Ba2ZnP2 (space group Ibam) by r²SCAN+rVV10 => occupation n_5p per Ba atom 6.0, occupied Ba 5p band center relative to the valence band maximum -13.27 eV, occupation n_3d per Zn atom 10, occupied Zn 3d band center relative to the valence band maximum -6.91 eV, occupation n_3p per P atom 4.9, occupied P 3p band center relative to the valence band maximum -1.62 eV
full-Heusler TiNi2Sn (110), 4.3 Å film by N12 (remark: doubtful: it includes the strain energy of another functional's geometry) => surface energy 1.72 J m⁻²
FrRbTe2 (space group Pnma) by r²SCAN+rVV10 => energy above the ground-state hull 42 meV/atom, crystal density 4.60 g/cm3, formation energy E_f calculated with spin–orbit coupling (SOC) -0.989 eV/atom
In3GaSbAs3 (space group Amm2), +3.6% biaxial strain in the (100) plane, other dimensions held by DFT-PBEsol => lowest zone-centre optic mode frequency (negative when imaginary) 44.57 cm-1
SiSe2F5 (space group C2/m) by r²SCAN+rVV10 => N(EF) 0.11 per eV per atom
LiLaCuAl (space group F-43m) by DFT-r2SCAN => magnetization M 0.00 μB per atom
LaPtF7 (space group P21/c) by DFT-r2SCAN => E_f -2.86 eV/atom
RhSbAs (space group P2_1/c) by DFT-HSE06 => calculated smallest valence-to-conduction band separation at the same k-point 0.77 eV [lab value: band gap 0.4 eV (ceramic, 300 to 500 K, thermal gap, approximate, resistivity vs temperature)]
CsCoPO4 (space group P21/c) by DFT-HSE06 => calculated band-gap energy 4.97 eV
Y4B3 (space group Cmcm) by DFT-r2SCAN (remark: the magnetic order is undecided) => maximum atomic magnetic moment μ_max 0.20 μ_B, μ_0M_s 0.00 T, magnitude of the spin polarisation of the Fermi-level density of states 1 %
CdGa4Bi4Se (space group R3m) by DFT-PBEsol => cell volume per atom 31.0 A^3/atom
NaInO2 (space group R-3m), on the r2SCAN structure by G0W0 and the Bethe-Salpeter equation, for the lowest exciton, which may be dark or indirect (remark: estimated for the indirect exciton, with the direct one at 3.99 eV) => calculated Eg^opt 3.91 eV [lab value: band gap 3.85 eV (powder, diffuse reflectance)]
C14H18Co2N2O14 (space group P-1) by r²SCAN+U+rVV10 => Co NQCC (absolute value) 116 MHz, max. NQR freq. (Co) 23.4 MHz
InGaAs2 (001) with a Ba overlayer by r²SCAN with HSE06 band edges (remark: this method failed a lab check: a barrier's change between two contacts on one III–V crystal; this method failed a lab check: a barrier's change between two nitrides or other such compounds on Si or Ge) => n-type Schottky barrier height -0.0609 eV, p-type Schottky barrier height 0.580 eV
Ca2NiGa3Al4 (space group P-4m2) by DFT-PBEsol => lowest zone-centre optic mode frequency (negative when imaginary) 17.30 cm-1
Na2ZnNiF6 (space group P2_1/c) by r²SCAN+U => Curie-Weiss temperature θCW -5.9 K